{"formula": "In3Al2P4Sb", "sg": "R3m, #160", "case": "+1.5% biaxial strain in the (0001) plane", "xc": "HSE06", "atomic volume [Å3/atom]": 25.7}
{"formula": "GaO", "sg": "Pbca, #61", "xc": "r²SCAN", "atomic volume [Å3/atom]": 14.3}
{"formula": "CuV3O8", "sg": "C2/m", "xc": "SevenNet-l3i5 (machine-learned potential)", "atomic volume [Å3/atom]": 12.9}
{"formula": "Ag3InS3", "sg": "P21/c, #14", "xc": "r²SCAN", "atomic volume [Å3/atom]": 21.9}
{"formula": "CuAl3P2Se2", "sg": "P-4m2, #115", "xc": "ωB97X", "atomic volume [Å3/atom]": 21.3}
{"formula": "Al5P3Bi2", "sg": "R3m", "xc": "PBEsol", "atomic volume [Å3/atom]": 24.4}
{"formula": "SrZn", "sg": "R-3m, #166", "xc": "HSE06", "atomic volume [Å3/atom]": 35.7}
{"formula": "Mn2VTe5", "sg": "Cc, #9", "xc": "r²SCAN+rVV10", "atomic volume [Å3/atom]": 26.0}
{"formula": "VWIr2", "sg": "Cmmm, #65", "xc": "LDA", "atomic volume [Å3/atom]": 13.9}
{"formula": "BaYMn4P4", "sg": "P4/mmm", "xc": "r²SCAN", "atomic volume [Å3/atom]": 18.4}
{"formula": "Cu2MgGeSe2S2", "sg": "C2, #5", "xc": "r²SCAN", "atomic volume [Å3/atom]": 20.9}
{"formula": "HfTiIr4Zn2", "sg": "P4/mmm, #123", "case": "P4/mmm order with 100% unlike pairs", "xc": "r²SCAN", "atomic volume [Å3/atom]": 14.7}
{"formula": "δ-MoN", "sg": "P63mc", "xc": "r²SCAN", "atomic volume [Å3/atom]": 10.0, "experiment": "volume 10.01 Å³/atom (diffraction)"}
{"formula": "Ti3N2", "sg": "Pbcn, #60", "xc": "r²SCAN", "atomic volume [Å3/atom]": 11.1}
{"formula": "HfTaCSb", "sg": "P-6m2, #187", "xc": "r²SCAN+D3(BJ)-ATM+SOC", "atomic volume [Å3/atom]": 16.3}
{"formula": "LaCu3Te3", "sg": "R-3, #148", "xc": "r²SCAN+rVV10", "atomic volume [Å3/atom]": 24.9}
{"formula": "CuAl2-type Fe2B", "xc": "revTPSS", "atomic volume [Å3/atom]": 8.8, "experiment": "volume 9.24 Å³/atom (diffraction)"}
{"formula": "Mn3ZnC", "sg": "Pm-3m", "xc": "r²SCAN", "atomic volume [Å3/atom]": 12.5}
{"formula": "U3B2C4", "sg": "Immm", "xc": "r²SCAN", "atomic volume [Å3/atom]": 12.2}
{"formula": "Zr4Ga2CN", "sg": "P-3m1", "xc": "r²SCAN", "atomic volume [Å3/atom]": 16.6}
{"formula": "B19 TiPd", "xc": "r²SCAN", "atomic volume [Å3/atom]": 15.7, "experiment": "TiPd (Pm-3m): volume 16.08 Å³/atom (diffraction)"}
{"formula": "Mn4Co5Ni", "sg": "P4/mmm, #123", "xc": "r²SCAN", "atomic volume [Å3/atom]": 11.5}
{"formula": "Sr2Zn3O5", "sg": "Immm", "xc": "r²SCAN", "atomic volume [Å3/atom]": 12.9}
{"formula": "Ga3Al2Sb5", "sg": "R3m, #160", "xc": "PET-OMat-S (machine-learned potential)", "atomic volume [Å3/atom]": 30.1}